First-principles data

potassium uranate (K2UO4) in I4/mmm, non-spin-polarized
functional: r2SCAN+rVV10
formation energy: -2.87 eV/atom
measured: K2UO4 (I4/mmm): formation enthalpy = -1920 kJ/mol (298.15 K, solution calorimetry)

Ge2O3 in R-3, p-type transport
functional: r2SCAN + spin-orbit coupling
Seebeck coefficient at 600 K (doping 1e+18 per cm³): 544 μV/K
Seebeck coefficient at 600 K (doping 1e+19 per cm³): 347 μV/K
Seebeck coefficient at 600 K (doping 1e+20 per cm³): 165 μV/K
Seebeck coefficient at 600 K (doping 1e+21 per cm³): 74 μV/K

Hf2Nb3Mo in Cmmm
functional: DFT-PBEsol
theoretical band gap: 0.00 eV

MnV2O5 in Cmcm
functional: DFT-HSE06
theoretical band gap: 2.10 eV

cubic La2O3 in Ia-3
functional: DFT-HSE06
theoretical least direct gap: 5.09 eV
theoretical band gap with spin-orbit coupling: 4.91 eV
measured: La2O3 (C-form, Ia-3): optical gap = 5.6 eV (film, onset of strong absorption, UV absorption edge)

LaIBrF in R3m
functional: r2SCAN+rVV10
energy above hull: 3 meV/atom
cohesive energy: 4.91 eV/atom
density: 5.23 g/cm³
formation energy with spin-orbit coupling: -2.886 eV/atom

La5Sn3P in P63/mcm
functional: DFT-r2SCAN
electrons per atom (filled shells, Sn 5p): 3.1
band centre from the Fermi level (filled shells, Sn 5p): -1.30 eV
electrons per atom (filled shells, P 3p): 3.7
band centre from the Fermi level (filled shells, P 3p): -2.41 eV

FeNi3 (100) (Pm-3m) on a HfO2 (001) (P42/nmc) substrate
functional: r2SCAN+rVV10
remark: this method failed a lab check: work of separation
work of separation: 1.89 J/m²

Rb2Pa(BO3)2 in R-3m
functional: DFT-r2SCAN
energy above hull: 15 meV/atom
cohesive energy: 6.21 eV/atom
density: 5.13 g/cm³
formation energy with spin-orbit coupling: -2.818 eV/atom

CaSc4Ni5 in P4/mmm, (101) slab, 12.4 Å slab
functional: DFT-HSE06
work function: 3.45 eV

CaZrAs2 in R3m
functional: DFT-r2SCAN
interband ε2 (0.5 eV): 3.0
interband ε2 (0.75 eV): 6.9
interband ε2 (1 eV): 14
interband ε2 (1.25 eV): 24
interband ε2 (1.5 eV): 22
interband ε2 (2 eV): 7.4

Ba2Pt4Sb3As in P-4m2
functional: DFT-HSE06
theoretical band gap: 0.00 eV

amorphous Te78Ge22
functional: r2SCAN+rVV10
remark: a learned potential made the glass; this method failed its lab check; its conductivities tend to be low
Allen-Feldman thermal conductivity (600 K): 0.129 W/(m K)

Fe2Pt2Ni5 in C2/m
functional: vdW-DF-cx
net magnetic moment: 1.07 μB/atom

Li2CaPaSe4 in I-4m2
functional: DFT-r2SCAN
energy above hull: 21 meV/atom
cohesive energy: 4.45 eV/atom
density: 5.12 g/cm³
formation energy with spin-orbit coupling: -1.728 eV/atom

CaCuF5 in C2/c
functional: DFT-r2SCAN
bulk over shear modulus: 2.26
longitudinal sound speed: 5.86 km/s
transverse sound speed: 3.09 km/s
mean sound speed: 3.45 km/s
Debye temperature: 429 K
minimum lattice thermal conductivity: 1.2 W/(m K)

Fr2AmCl6 in I4/mmm
functional: r2SCAN+rVV10
net magnetic moment: 0.56 μB/atom

Mg2PtSi2 in P4/mbm
functional: DFT-r2SCAN
field gradient's asymmetry (Mg): 0.98
quadrupole coupling size (Mg): 3.14 MHz
highest NQR line (Mg): 0.834 MHz
field gradient's asymmetry (Si): 1

Pt3Cu2 in P4/m, neutral Cu on the Pt site (CuPt) (next to 4 Cu and 8 Pt), 30-atom supercell, Pt-rich conditions
functional: DFT-HSE06
remark: doubtful: it includes the strain energy of another functional's geometry
formation energy: 0.07 eV

Ni(VO)2(PO4)2·4H2O in I4/m, calculated at 300 K
functional: r2SCAN+U
median speed (heat carriers): 2.9 km/s

Ba2LaCu2TaO8 in P4/mmm
functional: DFT-r2SCAN
electrons per atom (filled shells, Ba 5p): 5.9
band centre from the valence band top (filled shells, Ba 5p): -11.38 eV
electrons per atom (filled shells, La 5d): 1.2
band centre from the valence band top (filled shells, La 5d): -3.15 eV
electrons per atom (filled shells, La 4f): 0.3
band centre from the valence band top (filled shells, La 4f): -1.92 eV

RbNa4Ag3F12 in Im-3
functional: DFT-HSE06
sizes of the largest moments within atomic spheres (Ag): 0.41 μB

CdZnS2 in R3m
functional: r2SCAN with the gap of HSE06, with independent particles
highest principal long-wave refractive index: 2.32
energy of the single oscillator that stands for its dispersion: 6.4 eV

amorphous Al2O3-SiO2-Y2O3 (38.5 mol% Al2O3 and 15.4 mol% Y2O3, balance SiO2)
functional: r2SCAN+rVV10
remark: a learned potential made the glass; this method failed its lab check; its conductivities tend to be low
Allen-Feldman thermal conductivity (100 K): 0.436 W/(m K)
Allen-Feldman thermal conductivity (150 K): 0.625 W/(m K)
Allen-Feldman thermal conductivity (200 K): 0.761 W/(m K)
Allen-Feldman thermal conductivity (250 K): 0.859 W/(m K)
Allen-Feldman thermal conductivity (400 K): 1.03 W/(m K)
Allen-Feldman thermal conductivity (500 K): 1.08 W/(m K)